Computed values

When spinel CuZr2S4 is calculated with r²SCAN, the magnetic moment is 0.0 μB per atom. When Zr3Ni (Cmcm, orthorhombic) is calculated with r²SCAN, the density is 6.93 g/cm³, the energy above competing phases is 5 meV/atom, the cohesive energy is 5.65 eV/atom and the states at Fermi level is 1.11 per eV per atom. When a two-dimensional crystal of BiSb3Te6 (Cm, monoclinic) (2L) is calculated with LDA, the surface ionization energy is 5.0 eV. We ran r²SCAN on tetragonal yttrium dicarbide (I4/mmm, tetragonal) (remark: without LO-TO splitting) and found that its highest zone-center phonon is 1679 cm⁻¹. When platinum diselenide (P63mc, hexagonal) is calculated with r2SCAN+rVV10, the volume is 22 Å³ per atom. Experiment gives PtSe2 (P-3m1) a volume of 20.18 Å³/atom (diffraction). We ran r²SCAN on cesium fluoroborate (I41/amd, tetragonal) and found that its centre of the filled Cs p states is -3.47 eV and its empty range of energy above the Cs p band is 1.10 eV. When Zr3Rh2IrBi3 (P3m1, trigonal) is calculated with r2SCAN+rVV10, the volume is 22 Å³ per atom. When Cs2AgBiCl6 double perovskite (Fm-3m) is calculated with PBEsol, the mean electronic relative permittivity is 4.460, the long-wavelength refractive index (mean over directions) is 2.112 and the birefringence (extraordinary less ordinary index) is 0.000. When BaMnO2 (P3121) (double counting: following, kelvin: 600) is calculated with PBEsol+DMFT at 600 K, the magnetic ions' share of the states at the poorer edge of the gap by DMFT, taken as 0 if there is no gap or a wide band sets it is 0.0 % and the mean lasting moment of the Mn atoms by DMFT is 4.7 μB. We ran r2SCAN, averaged at 300 K on ZrCuSiAs-type LaMnAsO (P4/nmm, tetragonal) and found that its mean hole mass is 0.72 mₑ. We ran r²SCAN on CsFeRuAs2 (Pmma, orthorhombic) and found that its formation energy is -0.4 eV per atom. When K2Ag4Cr3O12 (P1, triclinic) is calculated with PBEsol, the volume is 16 Å³ per atom. When Cu2O (Pn-3m) (-1.5% biaxial strain in the (001) plane) is calculated with PBEsol (remark: without LO-TO splitting), the highest zone-center phonon is 669 cm⁻¹. In experiments on unstrained Cu2O (cuprite, Pn-3m), the highest zone-centre phonon is 605 cm⁻¹ (single crystal, infrared reflectance with Kramers-Kronig transformation). When LiHg3 (P63/mmc) is calculated with PBEsol, the phonon-limited resistivity at 300 K along the best direction is 14.16 μΩ cm, the ratio of the highest to the lowest resistivity by direction is 1.29, the phonon-limited resistivity at 77 K by Ziman's formula is 3.84 μΩ cm, the rise of the phonon-limited resistivity with temperature at 300 K is 0.34 % per K, the Drude lifetime of the electrons at 300 K is 6.1 fs and the plasma energy in PBEsol is 6.95 eV. We ran phonons alone in PBEsol, with the spins held in order, at 300 K on Heusler Co2MnSn and found that its phonon-limited resistivity at 300 K is 8.07 μΩ cm. We ran r²SCAN on La4O4(O2)F2 (Cmm2, orthorhombic) and found that its volume is 16 Å³ per atom. When Li12Zn3Al3Sn2 (R3m, rhombohedral) is calculated with r²SCAN, the width of the hyperbolic range of photon energy is 0.00 eV, the chroma C* is 15, the lightness L* is 64, the redness a* is 8, the yellowness b* is -13 and the least plasma energy over polarisations is 3.58 eV. We ran r2SCAN+rVV10 on Cs2I3Br (C2/m, monoclinic) and found that its density is 4.55 g/cm³, its energy above competing phases is 63 meV/atom and its cohesive energy is 2.49 eV/atom. When Nb2GeS (Imm2, orthorhombic) is calculated with PBEsol, the lattice constant a is 3.285 Å, the lattice constant b is 3.468 Å, the lattice constant c is 11.35 Å, the density is 7.458 g/cm³ and the mean distance to the nearest neighbour is 2.523 Å. We ran PBEsol on delafossite CuAlO2 (R-3m) and found that its lattice constant a is 2.851 Å, its lattice constant c is 16.93 Å, its density is 5.124 g/cm³ and its mean distance to the nearest neighbour is 1.869 Å. Measurements on it find a = 2.861, c = 16.974 Å (powder X-ray diffraction) and a density of 5.104 g/cm³ (rhombohedral, X-ray). We ran VASP (PBEsol with hybrid band edges) on SnS doped to 10^19 cm⁻³ with sodium, grown at 700 °C in 10^−2.5 bar of hydrogen with the anion chemical potential a fraction 1 of the way from the anion-poor to the anion-rich limit, and subsequently annealed at 275 °C (remark: hydrogen from H2 or its compound with the anion, whichever gives it the lower chemical potential) and found that its log10 of the holes per cm³ is 19.89, its acceptor level is 0.00140 eV, its log10 of the solubility per cm³ is 20.55 and its supersaturation is -0.499 eV. We ran r²SCAN on TaAl2 (I4/mmm, tetragonal) and found that its density of states within about 0.2 eV of the Fermi level is 0.621 states/eV per atom, its mean Fermi velocity is 5.301 10⁵ m/s, its Drude plasma energy (mean over directions) is 6.345 eV, its Drude plasma energy (in the basal plane) is 6.123 eV, its Drude plasma energy (along c) is 6.765 eV and its resistivity times mean free path, ρλ (mean over directions) is 8.495 10⁻¹⁶ Ω m². When half-Heusler ZrNiGe (F-43m, cubic) is calculated with r²SCAN, the density is 7.36 g/cm³, the energy above competing phases is -96 meV/atom and the cohesive energy is 5.60 eV/atom. We ran PBEsol on NaCl-type tin arsenide (uniaxial strain ε = +2% along [001]) and found that its computed band gap is 0.0 eV. When Li4FeAs2 (Pma2, orthorhombic) is calculated with r²SCAN, the electron effective mass is 3.22 electron masses. We ran r2SCAN+rVV10 on Na2AgBi (P4/mmm, tetragonal) and found that its magnetic moment is 0.0 μB per atom. We ran r2SCAN+rVV10 on SrZrO3 (Pnma) and found that its magnetic moment is 0.0 μB per atom. When Li4Rh2PbGe (I-42d, tetragonal) is calculated with PBE, the density is 7.17 g/cm³, the energy above competing phases is 79 meV/atom, the cohesive energy is 3.48 eV/atom and the states at Fermi level is 0.45 per eV per atom. When AlB2-type scandium diboride (P6/mmm, hexagonal) (P = 15 GPa) is calculated with LDA, the density of states within about 0.2 eV of the Fermi level is 0.292 states/eV per atom and the mean Fermi velocity is 6.198 10⁵ m/s. We ran PBE on δ′-NbN (P63/mmc) (+2% biaxial strain in the (0001) plane) and found that its volume is 11 Å³ per atom. In the lab, unstrained NbN (P63/mmc) shows a volume of 10.55 Å³/atom (diffraction). We ran PBEsol on a two-dimensional crystal of Ga4Te2SeS (+2% uniaxial strain along the shortest lattice vector, other dimensions fixed) and found that its energy relative to the unstrained cell is 2.411 meV/atom and its uniaxial stress, positive in tension is 1.306 N/m. When FeOHCl2 (P1, triclinic) is calculated with r2SCAN+rVV10, the density is 2.89 g/cm³, the energy above competing phases is 34 meV/atom and the cohesive energy is 3.74 eV/atom.